First-principles data

r²SCAN+rVV10 predicts that BaPd2GeSe4 in I-42m has a reflectance at a wavelength of 450 nm of 22 %, a reflectance at a wavelength of 550 nm of 29 %, a reflectance at a wavelength of 633 nm of 33 % and a reflectance at a wavelength of 650 nm of 36 %.
r²SCAN+rVV10 with HSE06 band edges predicts that cubic ZrO2(110) grown on monoclinic Cu2SiS3(010) has an E_v(ZrO2) - E_v(Cu2SiS3) of -3.27 eV and an E_c(ZrO2) - E_c(Cu2SiS3) of -0.78 eV.
r2SCAN gives amorphous Fe46Ni38Hf16 (remark: a learned potential made the glass) a constant-volume specific heat (harmonic approximation, 500 K) of 0.318 J/(g K) and a constant-volume specific heat (harmonic approximation, 600 K) of 0.320 J/(g K).
r2SCAN predicts that Ga9Rh4Y11 in Cmmm, no. 65 has a mean atomic volume of 21.7 Å³ per atom.
PBEsol gives Ta2Ca3O8 in R-3m, no. 166 a total (electronic + ionic) dielectric constant of 35.6.
r2SCAN predicts that chalcopyrite SnMgP2 (T/K = 300) has a Λ_median of heat-carrying phonons of 260 nm, a median v_g of heat-carrying phonons of 2.6 km/s and a median τ of heat-carrying phonons of 88 ps.
r2SCAN gives TaCrN2 in R3m, no. 160 a ΔE_f of -1.06 eV/atom.
r2SCAN predicts that Mg8RhSn2 in Immm has a G of 21.5 GPa, an elastic modulus of 56.3 GPa, a Poisson's coefficient ν of 0.31, a density of 3.80 g/cm³, a bulk modulus B of 48.2 GPa and a universal anisotropy index A^U of 1.3.
r2SCAN predicts that AlAu2 in Pnma, no. 62 has a √⟨u²⟩ per Cartesian component for Au at 298 K of 0.105 Å and a √⟨u²⟩ per Cartesian component for Al at 298 K of 0.109 Å.
r2SCAN gives PdAgAsO6 in P-31c, no. 163 a 11 component of the elastic stiffness tensor in Voigt notation of 307 GPa, a 12 component of the elastic stiffness tensor in Voigt notation of 135 GPa, a 13 component of the elastic stiffness tensor in Voigt notation of 81.0 GPa, a 33 component of the elastic stiffness tensor in Voigt notation of 161 GPa, a 44 component of the elastic stiffness tensor in Voigt notation of 46.5 GPa and a 15 component of the elastic stiffness tensor in Voigt notation of -6.8 GPa.
r2SCAN predicts that PtRh3Si2 in Pmc2_1, no. 26 has a real part of the dielectric function at 633 nm of 0.89 and an imaginary dielectric function ε_2(633 nm) of 20.
G0W0 from r²SCAN gives SiO(SeO3) in P21/c a calculated smallest direct gap from G₀W₀, neglecting the electron–hole interaction of 7.48 eV.
r2SCAN gives Fe2Cu2Sr3O5S2 in I4/mmm, no. 139 a Néel point of 677 K, a MFA critical temperature T_c of 1430 K, a Weiss constant θ of -1530 K, a spin-wave bandwidth of 154 meV and a maximum spin-wave velocity of 54 km/s.
the Bethe-Salpeter equation for an X-ray absorption spectrum (on r²SCAN's bands) predicts that In2CdGeN4 in I-42m, no. 121 has a BSE absorption cross-section at the first N K-edge peak of 2.22 Mb.
r²SCAN with HSE06 band edges gives Zn4P6ON12 in I-43m a p-type pinning energy E_pin(p) − E_VBM of 1.70 eV and an n-type doping limit below the CBM of 2.36 eV.
r2SCAN gives NpTh2K3N6 in C2/m, no. 12 a 6d orbital population per Np atom (occupied states) of 1.9, a centre of gravity of the occupied Np 6d states with respect to the top of the valence band of -2.72 eV, a 5f orbital population per Np atom (occupied states) of 3.7, a centre of gravity of the occupied Np 5f states with respect to the top of the valence band of -1.50 eV, a 2p orbital population per N atom (occupied states) of 3.9 and a centre of gravity of the occupied N 2p states with respect to the top of the valence band of -1.78 eV.
r²SCAN+rVV10 predicts that TiZr2Te6 in C2/m, no. 12 has an occupied Te 5p band center relative to the Fermi level of -2.73 eV.
r2SCAN predicts that MgBaO2 in P4/nmm, no. 129 has an energy above the convex hull of 35 meV per atom, a cohesion energy of 5.19 eV/atom and a density of 5.32 g/cm³.
r²SCAN+U gives NiWO4 in P2/c (remark: without LO-TO splitting) a top zone-centre optical mode of 893 cm-1. Experiment gives NiWO4 (P2/c) a highest zone-centre phonon of 890 cm⁻¹ (wolframite, monoclinic P2/c, powder, Raman spectroscopy).
r2SCAN gives EuCa2SbO6 in Pc, no. 7 a zz component of the Sb electric-field-gradient tensor in its principal axis system of -2.49 ×10²¹ V/m², an electric field gradient asymmetry η at the antimony nucleus of 0.77, a magnitude of the Sb quadrupole coupling constant of 32.6 MHz and a maximum antimony nuclear quadrupole resonance (NQR) frequency of 8.97 MHz.
r²SCAN+rVV10 gives SnGeSTe in Pm, no. 6 (-1.5% strain applied along the [010] axis) a calculated energy gap of 0.53 eV.
r²SCAN+DMFT at 600 K with a fixed double counting gives PtFe4 in I4/mmm, no. 139 (double counting: fixed, bands: r2scan, kelvin: 600) a magnetic-ion PDOS normalized to the total DOS at the poorer DMFT gap edge (0 when the gap is absent or determined by a wide band) of 0.00 % and a mean persistent Fe moment (DMFT) of 2.09 Bohr magnetons.
r²SCAN+rVV10 gives a monoclinic Pd7Se2(001)/cubic Ge(110) junction a smallest cross-interface atomic separation of 2.38 Å and an interfacial dipole shift of 0.15 eV.
r²SCAN+U gives rutile MnO2 a K/μ of 2.12, a v_l of 8.84 km/s, a v_t of 4.76 km/s, a v_m of 5.31 km/s, a θ_D of 753 K and a κ_L,min of 2.3 W m-1 K-1.